Simulation summary

| Compound | Symmetry | System | experiment | Method | Remark | Result |
|---|---|---|---|---|---|---|
| Y4SnGe2 | I-42d | - | - | DFT (r2SCAN) | - | product of resistivity and electron mean free path along the least favourable axis 400 ×10⁻¹⁶ Ω m² |
| CaBi$_{2}$GaO$_{6}$ | R3, no. 146 | - | - | DFT (r2SCAN) | - | hole eff. mass (ab plane) 8.1 mₑ; hole effective mass along c 8.1 mₑ |
| AuIn$_{2}$S$_{3}$Cl | R-3m, no. 166 | - | - | DFT (r2SCAN) | - | energy separation between the two highest valence bands 0.00 eV |
| P41212 SiO2(101) on P-3m1 Ba5Nb4O15(0001) | - | - | - | r2SCAN+rVV10 | - | work of separation 0.390 J m-2; shortest nearest-neighbour distance across the interface 2.51 Å; interface dipole Δ 2.00 eV |
| cubic BAs | F-43m | - | highest zone-centre phonon 698 cm⁻¹ (zinc blende, single crystal, 294 K, Raman spectroscopy) | DFT (r2SCAN) | without LO-TO splitting | highest phonon wavenumber at q = 0 (without LO–TO splitting) 698 1/cm |
| InAl$_{3}$P$_{4}$ | Amm2, no. 38 | - | - | mBJ | - | theoretical E$_{gap}$ 2.12 eV |
| HgAu2F8 | P4/mcc | - | - | DFT (r2SCAN) | - | 1D u$_{rms}$(Hg) at 0 K 0.036 Å; 1D u$_{rms}$(Au) at 0 K 0.036 Å; 1D u$_{rms}$(F) at 0 K 0.069 Å |
| Ag$_{3}$TiSe$_{4}$ | P-43m, no. 215 | - | - | r2SCAN+rVV10 | - | real dielectric function ε$_{1}$(633 nm) 5.1; optical dielectric constant (imaginary part, 633 nm) 0.45 |
| LiSrAs | P6$_{3}$/mmc, no. 194 | - | - | EV93 | - | hole effective mass (harmonic mean over directions) 0.286 mₑ |
| PtSeTe | P-3m1, no. 164 | uniaxially strained by -1.5% along [1-100] | - | HSE06+D3(BJ) | - | volume per atom 20.8 Å^3/atom |
| tetragonal Ru$_{2}$Ge$_{3}$ | - | hole carriers | - | HSE06 with spin–orbit coupling | - | Seebeck coefficient at 900 K and a carrier concentration of 1e+18 cm⁻³ 372 μV K⁻¹; Seebeck coefficient at 900 K and a carrier concentration of 1e+19 cm⁻³ 281 μV K⁻¹; Seebeck coefficient at 900 K and a carrier concentration of 1e+20 cm⁻³ 115 μV K⁻¹ |
| C18H30Cl2O2P2PtS2 | P-1 | - | - | r2SCAN+rVV10 | - | energy separation between the two highest valence bands 0.15 eV |
| chalcopyrite ZnGeP$_{2}$ | I-42d, no. 122 | - | - | r2SCAN+rVV10 | - | elongation of the equilibrium crystal shape 1.02; flatness of the minimum-surface-energy crystal shape 1; surface area fraction of the dominant form on the equilibrium crystal shape 34 %; average surface energy of the equilibrium crystal shape 1.09 J m-2; formation energy at a particle size of 5 nm -0.112 eV per atom; degree of sphericity of the equilibrium crystal habit 0.96 |
| RaCuAl$_{4}$Si$_{2}$ | R-3m, no. 166 | - | - | DFT (r2SCAN) | - | volume per atom 21.4 Å^3/atom |
| Ag5Sb | P-62m | - | - | DFT (r2SCAN) | - | G-modulus 21.2 GPa; elastic modulus 59.0 GPa; ν 0.39; D$_{calc}$ 9.82 g/cm³; inverse volume compressibility 90.0 GPa; A$_{U}$ 1.0 |
| In2SnBi2 | C2/m | Cd substituting for In (2-fold site), 1 in 12 | - | optB88-vdW | doubtful: it includes the strain energy of another functional's geometry | ΔE$_{sub}$ 0.09 eV |